Computed values

We ran HISS on Zr3MgN [No. 47] ((100) plane strained biaxially by -3.6%) and found that its average volume per atom is 17.9 Å^3/atom. When Mg2SiO4 [Cmc21] is calculated with DFT-LDA (remark: doubtful: it includes the strain energy of another functional's geometry), the E_f is -3.00 eV/atom. In the lab, Mg2SiO4 (Pnma) shows a formation enthalpy of -2177 kJ/mol (298 K, Kubaschewski's thermochemical tables). When Sc4AuSe2S [No. 10] is calculated with DFT (r2SCAN), the N(E_F) is 0.58 per eV per atom. We ran r2SCAN+rVV10 on tetrapotassium decachloro-μ-oxodiruthenate [No. 139] and found that its rms vibrational amplitude of potassium along a single axis at T = 298 K is 0.172 Å, its rms vibrational amplitude of ruthenium along a single axis at T = 298 K is 0.108 Å, its rms vibrational amplitude of oxygen along a single axis at T = 298 K is 0.110 Å and its rms vibrational amplitude of chlorine along a single axis at T = 298 K is 0.147 Å. We ran hybrid DFT (HSE06) on C15H18N4O3 [P21] and found that its computed E_g (direct) is 4.36 eV and its computed band gap with SOC is 4.36 eV. When Ni6Cu2Ga [P42/mnm] is calculated with DFT (r2SCAN), the V_zz(Cu) is -1.57 ×10²¹ V/m², the electric field gradient asymmetry η at the copper nucleus is 0.22, the magnitude of the Cu quadrupole coupling constant is 8.33 MHz, the highest Cu NQR frequency is 4.20 MHz, the V_zz(Ga) is -1.86 ×10²¹ V/m² and the electric field gradient asymmetry η at the gallium nucleus is 0.44. When CuRhSrBa [No. 160] is calculated with r2SCAN+rVV10, the volume-normalised absorption cross-section of a small spherical particle in water over 400–700 nm is 23 μm²/μm³ and the volume-normalised absorption cross-section of a small spherical particle in water over 700–1350 nm is 9.8 μm²/μm³. We ran r2SCAN+rVV10 on C13H22O5 [No. 2] and found that its hole effective mass at 11° from [10−1] is 6.5 mₑ and its hole effective mass at 9° from [101] is 19 mₑ.